Y2Pd2Bi (P4/mbm) by r2SCAN -> absorption of a small sphere in water (400 to 700 nm) 16 μm²/μm³, absorption of a small sphere in water (700 to 1350 nm) 5.2 μm²/μm³
BaGe2F6 (C2/c, #15), n-type carriers by r2SCAN+SOC -> Seebeck coefficient at 600 K (doping 1e+18 per cm³) -767 μV/K, Seebeck coefficient at 600 K (doping 1e+19 per cm³) -569 μV/K, Seebeck coefficient at 600 K (doping 1e+20 per cm³) -370 μV/K, Seebeck coefficient at 600 K (doping 1e+21 per cm³) -171 μV/K
MnIn2SeS3 (P1, #1) by r2SCAN+rVV10 -> mean spins with what they induce (Mn) 5 μB
amorphous Sb37Ge30Se33 by r2SCAN+rVV10 (remark: a learned potential made the glass; this method failed its lab check; its conductivities tend to be low) -> Allen-Feldman thermal conductivity (600 K) 0.169 W/(m K)
NaBaNdGe3O9 (P212121, #19) by r2SCAN -> mean Bader charge (Na) 0.89 e, mean Bader charge (Ba) 1.68 e, mean Bader charge (Nd) 2.29 e, mean Bader charge (Ge) 2.43 e, mean Bader charge (O) -1.35 e
Sb2O3 (P21/c, #14), (010) plane strained biaxially by -1.2% by HSE06+D3(BJ) -> calculated band gap 3.36 eV [observed: unstrained Sb2O3 (Fd-3m): optical gap 4.0 eV (roughly, for indirect transitions, at an unstated temperature, by optical measurements)]
MgCdZn3S5 (R3m), +2% biaxial strain in the (0001) plane, other dimensions held by Hartree-Fock -> calculated band gap 9.36 eV
LiMgVO4 (Cmcm, #63) by r2SCAN+D3 (remark: of the electrons alone, at long wavelengths) -> refractive index 1.85, birefringence 0.0222
Ti2FeRhSb2 (R3m) by r2SCAN+SOC -> orbital moments (spins along c, Rh) 0.004 μB, orbital moments (spins along a, Rh) 0.002 μB
Tl4HClBr2 (P2/m, #10) by PBEsol (remark: without LO-TO splitting) -> highest zone-center phonon frequency 435 cm⁻¹
Mg2Te3O8 (C2/c, #15) by r2SCAN shifted to the HSE06 gap -> refractive index at long wavelengths 1.95, electronic permittivity 3.78, refractive index at 589 nm 1.99, birefringence at long wavelengths 0.137, birefringence at 589 nm 0.154, Abbe number 28
B3 AlSb(110)/cubic ZnTe(110) heterostructure by r2SCAN+rVV10 with HSE06 band edges -> valence offset (film less substrate) 0.470 eV, conduction offset (film less substrate) -0.00960 eV
NiPt8 (I4/mmm) by r2SCAN -> calculated band gap with spin-orbit coupling 0.00 eV
Pr(HCO2)3 (R3m, #160) by r2SCAN (remark: signs depend on the cell's orientation) -> piezoelectric strain coefficient (d15) -8.0 pC/N, piezoelectric strain coefficient (d22) 4.4 pC/N, piezoelectric strain coefficient (d31) 0.4 pC/N, piezoelectric strain coefficient (d33) -3.2 pC/N
BiMnSe3 (P21/m, #11) by PBEsol -> shortest distance between two atoms 2.428 Å
Ba2HfSe4 (I4/mmm, #139), n-type carriers by r2SCAN+SOC (remark: The undoped crystal's own electrons and holes change the coefficient by 10 μV/K or more up to 10¹⁸ per cm³ at 900 K, and the second set's often at heavier doping and lower temperature too. Those values hang on the gap, and on giving electrons and holes the same relaxation time. r2SCAN usually makes a gap too narrow. HSE06 gives these bands a gap of 1.12 eV) -> highest power factor over relaxation time (300 K) 6.9 ×10¹⁰ W/(m K² s), highest power factor over relaxation time (600 K) 13 ×10¹⁰ W/(m K² s), highest power factor over relaxation time (900 K) 19 ×10¹⁰ W/(m K² s)